{"compound": "Bi2ScU3Te3", "space_group": "P63/mcm", "method": "r2SCAN+rVV10", "min. plasma freq. over all directions [eV]": 0.86, "maximum directional plasma frequency ω_p,max [eV]": 2.65, "root-mean-square band velocity at E_F [10⁵ m/s]": 2.72, "resistivity × mean free path (ρλ) [10⁻¹⁶ Ω m²]": 68.1, "resistivity–mean free path product along the most favorable axis [10⁻¹⁶ Ω m²]": 34.7, "product of bulk resistivity and mean free path along the least favourable axis [10⁻¹⁶ Ω m²]": 131.2}
{"compound": "ZnAs2", "space_group": "I4122", "method": "r²SCAN", "heat of formation [eV per atom]": -0.14, "experiment": "ZnAs2 (P21/c): formation enthalpy = -10 kcal/mol (298 K)"}
{"compound": "Ni3Si", "space_group": "Pm-3m", "system": "+1.6% uniaxial strain along [111]", "method": "GFN1-xTB (tight binding)", "lowest zone-centre optic mode frequency (negative when imaginary) [cm^-1]": -73.50}
{"compound": "Na₅AgBi₂", "space_group": "Pmmn, no. 59", "method": "r2SCAN+rVV10", "magnetic moment per atom [Bohr magnetons per atom]": 0.00}
{"compound": "LiCr₂O₄", "space_group": "Imma, no. 74", "method": "r²SCAN", "density [g/cc]": 4.73, "cohesive energy [eV per atom]": 5.08, "DOS at the Fermi level [per eV per atom]": 0.385}
{"compound": "CdCl₂", "space_group": "R3̄m, no. 166", "method": "HSE06+D3", "magnetic moment per atom [Bohr magnetons per atom]": 0.00}
{"compound": "PmYO₃", "space_group": "Cm, no. 8", "method": "r²SCAN", "density [g/cc]": 6.45}
{"compound": "Ti₃PtB₄", "space_group": "P6̄m2, no. 187", "method": "GGA-PBE", "heat of formation [eV per atom]": -0.94}
{"compound": "K4CdP2", "space_group": "R-3m", "method": "r²SCAN", "density [g/cc]": 2.17, "E_hull (compound itself excluded from the hull) [meV atom⁻¹]": -68, "cohesive energy [eV per atom]": 2.08}
{"compound": "hcp Cd", "system": "at 2 GPa", "method": "PBEsol+D3(BJ)", "near-Fermi-level density of states (DOS, window half-width ≈ 0.2 eV) [states/eV per atom]": 0.212, "average band velocity magnitude at E_F [10⁵ m/s]": 14.06}
{"compound": "NaAlBr₄", "space_group": "Cmcm, no. 63", "method": "r2SCAN+rVV10", "frequency of the lowest-lying optical mode [cm^-1]": 14, "wavenumber of the highest vibrational mode at the Brillouin zone center with TO–LO splitting [cm^-1]": 440, "Na vibrational wavenumber (in phase with its own images) [cm^-1]": 107}
{"compound": "LiAlSi", "space_group": "F-43m", "system": "-1% biaxial strain in the (110) plane", "method": "PBEsol+D3(BJ)", "lowest zone-centre optic mode frequency (negative when imaginary) [cm^-1]": 365.6}
{"compound": "TaTe", "space_group": "R3m, no. 160", "method": "r²SCAN", "density [g/cc]": 10.08, "cohesive energy [eV per atom]": 5.26, "DOS at the Fermi level [per eV per atom]": 0.26}
{"compound": "(010) orthorhombic MgSiN₂ surface", "space_group": "Pna2₁, no. 33", "system": "9.7 Å film", "method": "GGA-PBEsol", "conduction band minimum below the vacuum level [eV]": 2.60}
{"compound": "Mo", "space_group": "Im-3m", "method": "PET-MAD-S 1.6 (machine-learned potential)", "atomic volume [Å^3/atom]": 15.8, "experiment": "volume = 15.57 Å³/atom (diffraction)"}
{"compound": "Ba₂(O₂)F₂", "space_group": "C2/m, no. 12", "method": "HSE", "calculated energy band gap [eV]": 5.03}
{"compound": "ZnZrN₂", "space_group": "R3̄m, no. 166", "method": "r2SCAN+D4", "atomic volume [Å^3/atom]": 12.3}
{"compound": "1T-ZrS₂", "space_group": "P3̄m1, no. 164", "method": "the Bethe-Salpeter equation (on r2SCAN's bands)", "Bethe-Salpeter binding energy E_b of the first singlet exciton [eV]": 0.276, "energy of the first bright exciton relative to the lowest singlet exciton [meV]": 0.000, "first bright exciton's total oscillator strength [per nm³]": 0.48, "f_osc (first bright exciton, optimal polarization) [per nm³]": 0.7, "singlet–triplet energy gap ΔE_ST [meV]": 41.8}
{"compound": "ordered In₀.₈Ga₀.₂P", "space_group": "C2, no. 5", "method": "HSE", "calculated min. direct gap [eV]": 1.54, "experiment": "In0.8Ga0.2P (alloy, F-43m): band gap = 1.54 eV (single crystal, 300 K, direct, absorption)"}
{"compound": "MgMoO₄·H₂O", "space_group": "Fddd, no. 70", "method": "r²SCAN", "self-trapping energy of the electron polaron [eV]": 1.69, "electron polaron level depth (E_CBM − ε_pol) [eV]": 4.60, "Mo-site electron polaron level below the conduction band edge [eV]": 4.60}
{"compound": "BP", "system": "sheet, two layers, parallel, B over a hollow", "method": "HSE", "calculated E_g^dir [eV]": 1.135}
{"compound": "Mg₂MnRh₅B₂", "space_group": "P4/mbm, no. 127", "method": "r²SCAN", "magnetic moment per atom [Bohr magnetons per atom]": 0.00}
{"compound": "NaMg₂AgP", "space_group": "P4/nmm, no. 129", "method": "r2SCAN+rVV10", "atomic volume [Å^3/atom]": 20.0}
{"compound": "Zr2Cu", "space_group": "P6222", "method": "r²SCAN", "density [g/cc]": 7.13, "E_hull (compound itself excluded from the hull) [meV atom⁻¹]": 20, "cohesive energy [eV per atom]": 5.20, "DOS at the Fermi level [per eV per atom]": 1.08}